{"formula": "tetragonal thallium gallium diselenide", "sg": "I4/mcm", "xc": "HSE06", "theoretical direct gap E_g^dir [eV]": 1.06, "crystallographic density D_x [g/cm3]": 6.65, "experiment": "density = 6.72 g/cm³ (TlSe type, high-pressure form II, directly measured density)"}
{"formula": "orthorhombic LiIn2SbO6", "sg": "Pmn21", "xc": "HSE06", "theoretical direct gap E_g^dir [eV]": 3.62}
{"formula": "monoclinic Sr2Hf(CN2)4", "sg": "C2/m", "xc": "HSE06", "theoretical direct gap E_g^dir [eV]": 3.92}
{"formula": "trigonal cesium hexachlorouranate(IV)", "sg": "P-3m1", "xc": "r2SCAN+rVV10", "theoretical direct gap E_g^dir [eV]": 1.11}
{"formula": "trigonal lithium hexafluorohafnate", "sg": "P-31m", "xc": "HSE06", "theoretical direct gap E_g^dir [eV]": 10.02}
{"formula": "triclinic MoO3·H2O", "xc": "HSE06", "theoretical direct gap E_g^dir [eV]": 4.75}
{"formula": "monoclinic KY(TeO3)2", "sg": "P21/c", "xc": "HSE06", "theoretical direct gap E_g^dir [eV]": 4.80}
{"formula": "monoclinic Ni3Se4O10Cl2", "sg": "C2/m", "xc": "r2SCAN", "theoretical direct gap E_g^dir [eV]": 2.82}
{"formula": "trigonal Pr6O8Se", "sg": "P-31m", "xc": "HSE06", "remark": "4f levels left out", "theoretical direct gap E_g^dir [eV]": 4.43}
{"formula": "rhombohedral KBe2(CO3)2F", "sg": "R3", "xc": "HSE06", "theoretical direct gap E_g^dir [eV]": 7.79}
{"formula": "cubic Zn2Mo3O8", "sg": "P213", "xc": "HSE06", "theoretical direct gap E_g^dir [eV]": 2.30, "experiment": "Zn2Mo3O8 (P63mc): smallest direct gap = 1.9 eV (single crystal, photoelectrochemical photocurrent spectrum)"}
{"formula": "tetragonal lead hafnate", "sg": "I4cm", "xc": "HSE06", "theoretical direct gap E_g^dir [eV]": 3.74, "crystallographic density D_x [g/cm3]": 10.18, "energy relative to competing phases [meV/atom]": 41, "experiment": "PbHfO3 (perovskite, Pbam): band gap = 3.4 eV (optical measurement)"}
{"formula": "rhombohedral Ag3TeI", "sg": "R3", "xc": "HSE06", "theoretical direct gap E_g^dir [eV]": 1.64}
{"formula": "monoclinic lithium metasilicate", "sg": "Cc", "xc": "HSE06", "theoretical direct gap E_g^dir [eV]": 7.27}
{"formula": "orthorhombic Li4ZnO3", "sg": "Pmn21", "xc": "HSE06", "theoretical direct gap E_g^dir [eV]": 4.35}
{"formula": "rhombohedral LaScBr3Cl3", "sg": "R3", "xc": "PBE", "theoretical direct gap E_g^dir [eV]": 3.60}
{"formula": "LiMg2F5", "sg": "Cc", "xc": "HSE06", "theoretical direct gap E_g^dir [eV]": 9.71}
{"formula": "orthorhombic Bi2Se2S", "sg": "Pnma", "xc": "HSE06", "theoretical direct gap E_g^dir [eV]": 1.65}
{"formula": "tetragonal InSn2Cl5", "sg": "I4/mcm", "xc": "HSE06", "theoretical direct gap E_g^dir [eV]": 3.74}
{"formula": "rhombohedral NaPt2S3", "sg": "R-3m", "xc": "r2SCAN+rVV10", "theoretical direct gap E_g^dir [eV]": 1.15}
{"formula": "Ga2HfTe4", "sg": "R-3m", "xc": "HSE06", "theoretical direct gap E_g^dir [eV]": 1.29}
{"formula": "monoclinic Na5BiO5", "sg": "C2/m", "xc": "HSE06", "theoretical direct gap E_g^dir [eV]": 2.64}
{"formula": "cubic KTO", "xc": "r2SCAN", "theoretical direct gap E_g^dir [eV]": 3.27, "experiment": "smallest direct gap = 4.15 eV (295 K, spectroscopic ellipsometry)"}
{"formula": "CdF", "sg": "I4/mmm", "xc": "HSE06", "theoretical direct gap E_g^dir [eV]": 3.17, "crystallographic density D_x [g/cm3]": 6.25, "energy relative to competing phases [meV/atom]": 117}